First-principles data

With B3LYP, we obtain for half-Heusler ZrCoSb [F-43m, No. 216] a bulk modulus of 136 GPa. When it is measured, the bulk modulus is 135 GPa. Calculations on defect chalcopyrite CdAl2Te4 with r2SCAN+rVV10 yield a bulk modulus of 33 GPa. With DFT-r2SCAN, we obtain for Pd9 Te1 [Cmmm, No. 65] a bulk modulus of 168 GPa. With DFT-r2SCAN, we obtain for Al1 Ba2 In1 O5 [Imma, No. 74] a bulk modulus of 114 GPa.